Q: What does r²SCAN and r²SCAN+rVV10 give for Ag2 S2 Sn1 Te1 in Cmc2_1?
A: The ion-clamped dielectric constant is 9.03, the ionic part of the relative permittivity is 2.85, the optical refractive index is 3.00, the optical birefringence is 0.231, the sub-bandgap reflectance is 0.251 and the electronic dipole polarizability is 27.9 Å³ per formula unit.

Task: estimate the hybrid DFT (HSE06) result for Ge1 Li1 Nb1 O5 in Pnma.
Answer: ion-clamped dielectric constant 3.53, optical refractive index 1.88, optical birefringence 0.087, sub-bandgap reflectance 0.093 and electronic dipole polarizability 10.7 Å³ per formula unit
In the lab, Ge1 Li1 Nb1 O5 (Pnma) shows an electronic permittivity of 4.4 (single crystal, along c, polarized IR reflectance).